Calculated properties

At the B3LYP level, hexagonal rhenium diboride shows a bulk modulus K of 341 GPa. When it is measured, the bulk modulus is 360 GPa (hexagonal ReB2, synchrotron powder XRD in diamond anvil cell). At the DFT-r2SCAN level, Ti4Co7Si6 in Im-3m shows a bulk modulus K of 207 GPa. At the DFT-r2SCAN level, Mo₃Nb₆Zr₂Hf in Cmmm shows a bulk modulus K of 156 GPa. At the DFT-r2SCAN level, CoLaP in P6₃/mmc shows a bulk modulus K of 108 GPa. At the DFT-r2SCAN level, RuZrSb in F4̄3m shows a bulk modulus K of 148 GPa. According to DFT-r2SCAN, CrB (chromium monoboride) in Pnma has a bulk modulus K of 201 GPa. In experiments on CrB (Cmcm), the bulk modulus is 269 GPa (powder, X-ray diffraction under hydrostatic compression). According to DFT-PBEsol, B1 neptunium monotelluride has a bulk modulus K of 66 GPa. In the lab, it shows a bulk modulus of 62 GPa. According to DFT-r2SCAN, ScCu₄Se₄ in I4̄2m has a bulk modulus K of 68 GPa.